Calculated properties

crystal & space group & system & experiment & method & result \\
\hline
scheelite-type yttrium arsenate & - & - & - & hybrid DFT (HSE06) & computed energy gap 6.1 eV \\
rock-salt strontium selenide & - & at 6 GPa & - & DFT (PBEsol) & orientation-averaged phonon thermal conductivity at 300 K 28.29 W/(m K); average lattice thermal conductivity of the isotopically pure crystal at 300 K 30.42 W/(m K) \\
Pt$_{11}$In$_{5}$ & No. 10 & - & - & DFT (r2SCAN) & calculated density 17.08 g/cm^3; E$_{hull}$ (compound itself excluded from the hull) 18 meV atom⁻¹; E$_{coh}$ 5.13 eV atom⁻¹; total DOS at the Fermi energy 0.44 per eV per atom \\
SbB2As3 & P-6m2 & - & - & r2SCAN+D3(BJ) & electronic density of states near the Fermi level (within about 0.4 eV) 0.161 states/eV per atom \\
Cr$_{6}$SiS & No. 200 & - & - & DFT (PBE) & calculated density 6.86 g/cm^3; E$_{hull}$ (compound itself excluded from the hull) 182 meV atom⁻¹; E$_{coh}$ 4.18 eV atom⁻¹; total DOS at the Fermi energy 0.74 per eV per atom \\
GaAl2P3 & I-4m2 & +1.6% uniaxial strain along [001] & - & r2SCAN+D3(BJ) & effective mass of electrons 0.34 m_0 \\
rock-salt calcium sulphide & No. 225 & -0.75% biaxial strain parallel to (001) & unstrained CaS (Fm-3m): smallest direct gap 5.34 eV & GW (G₀W₀@PBE) & computed minimum vertical band gap 4.908 eV \\
V$_{2}$SiB$_{2}$ & No. 59 & NM calculation & - & DFT (PBE) & calculated density 5.20 g/cm^3; E$_{coh}$ 6.26 eV atom⁻¹; total DOS at the Fermi energy 0.32 per eV per atom \\